Compound; Space group; System; measured; Method; Result
Hf₄Nb₂C₃S₃; #15; -; -; DFT-r2SCAN; "E_hull 3 meV atom⁻¹; atomization energy per atom 7.14 eV atom⁻¹; density of states at the Fermi level 0.35 per eV per atom; bare electronic specific heat coefficient γ 9.8 mJ/(mol K²); D_calc 9.85 g/cc; SOC-corrected formation energy -1.307 eV atom⁻¹"
calcium iridium oxide Ca₂Ir₂O₇; #227; -; -; DFT-r2SCAN; "E_hull 0.0 meV atom⁻¹; atomization energy per atom 5.28 eV atom⁻¹; density of states at the Fermi level 0.44 per eV per atom; bare electronic specific heat coefficient γ 11.4 mJ/(mol K²); D_calc 7.24 g/cc; SOC-corrected formation energy -1.824 eV atom⁻¹"
vanadium palladium nitride V₃PdN; #221; -; -; PBEsol+DMFT; electronic specific heat coefficient 17.965 mJ/(mol K²)
Mn2Au; I4/mmm; -; -; DFT-r2SCAN; "isochoric molar heat capacity at 50 K 24.3 J/(mol K); isochoric molar heat capacity at 100 K 50.7 J/(mol K); isochoric molar heat capacity at 200 K 67.2 J/(mol K); isochoric molar heat capacity at 298 K 71.1 J/(mol K); isochoric molar heat capacity at 600 K 73.8 J/(mol K); isochoric molar heat capacity at 1000 K 74.4 J/(mol K)"
barium niobium oxide BaNb₄O₆; #123; -; -; DFT-r2SCAN; "equilibrium volume at 300 K 13.25 Å³/atom; ρ(300 K) 6.89 g/cc; B_static 199 GPa; bulk modulus at 0 K 195 GPa; bulk modulus at 300 K 192 GPa; Cp(300 K) 226 J/(mol K)"
Sc₄SbTe₃; #139; -; -; r2SCAN+rVV10, harmonic, at constant volume; molar heat capacity at constant volume at 298 K (harmonic, r²SCAN) 191.2 J/(mol K)
copper zinc palladium oxide CuZnPdO₄; #74; -; -; DFT-r2SCAN; "vibrational entropy at 50 K 7.0 J/(mol K); vibrational entropy at 100 K 29.4 J/(mol K); vibrational entropy at 200 K 81.9 J/(mol K); vibrational entropy at 298 K 129.5 J/(mol K); vibrational entropy at 600 K 234.5 J/(mol K); vibrational entropy at 1000 K 319.2 J/(mol K)"
Ca₄Ni₄Ga intermetallic; #12; -; -; DFT-r2SCAN; "E_hull 16 meV atom⁻¹; atomization energy per atom 3.53 eV atom⁻¹; density of states at the Fermi level 0.51 per eV per atom; bare electronic specific heat coefficient γ 10.80 mJ/(mol K²); D_calc 4.24 g/cc"
Ta₄AlGeC₂; #187; -; -; DFT-r2SCAN; "E_hull 37 meV atom⁻¹; atomization energy per atom 7.36 eV atom⁻¹; density of states at the Fermi level 0.33 per eV per atom; bare electronic specific heat coefficient γ 6.16 mJ/(mol K²); D_calc 12.38 g/cc; SOC-corrected formation energy -0.541 eV atom⁻¹"
hafnium metal; #194; -; Hf (α, A3, P63/mmc): Sommerfeld coefficient = 2.21 mJ/(mol K²); PBEsol + spin-orbit coupling; "ΔSC 0.92 meV; relative spread of SC gap values 31 %; London penetration length 58 nm; ξ 44 nm; phonon-enhanced Sommerfeld coefficient 5.8 mJ/(K² mol of formula units); N(EF) for both spins 1.30 per eV per atom"
Mg₂Mn(PO₄)₂; #14; -; volume = 12.46 Å³/atom (diffraction); r2SCAN+U; "equilibrium volume at 300 K 12.83 Å³/atom; ρ(300 K) 2.92 g/cc; B_static 72 GPa; bulk modulus at 0 K 69 GPa; bulk modulus at 300 K 68 GPa; Cp(300 K) 216 J/(mol K)"
PdS; P42/mmc; (101) surface, 6.0 Å film; -; PBEsol+DMFT; electronic specific heat coefficient 1.734 mJ/(mol K²)
titanium platinum arsenide TiPt₅As; #123; -; -; DFT-r2SCAN; "E_hull 48 meV atom⁻¹; atomization energy per atom 5.77 eV atom⁻¹; density of states at the Fermi level 0.67 per eV per atom; bare electronic specific heat coefficient γ 11.13 mJ/(mol K²); D_calc 16.33 g/cc; SOC-corrected formation energy -0.601 eV atom⁻¹"
CuAsTe; #62; -; -; DFT-r2SCAN; "vibrational entropy at 50 K 17.1 J/(mol K); vibrational entropy at 100 K 45.6 J/(mol K); vibrational entropy at 200 K 88.5 J/(mol K); vibrational entropy at 298 K 116.7 J/(mol K); vibrational entropy at 600 K 167.7 J/(mol K); vibrational entropy at 1000 K 205.8 J/(mol K)"
potassium plutonium hafnium selenide K₃Pu₂HfSe₆; #12; -; -; r2SCAN+rVV10; "E_hull 7 meV atom⁻¹; atomization energy per atom 4.48 eV atom⁻¹; density of states at the Fermi level 0.58 per eV per atom; bare electronic specific heat coefficient γ 16.4 mJ/(mol K²); D_calc 6.11 g/cc; SOC-corrected formation energy -1.702 eV atom⁻¹"
ruthenium aluminum silicide Ru₄Al₃Si; #123; -; -; DFT-r2SCAN; "E_hull 13 meV atom⁻¹; atomization energy per atom 5.82 eV atom⁻¹; density of states at the Fermi level 0.62 per eV per atom; bare electronic specific heat coefficient γ 11.68 mJ/(mol K²); D_calc 8.20 g/cc"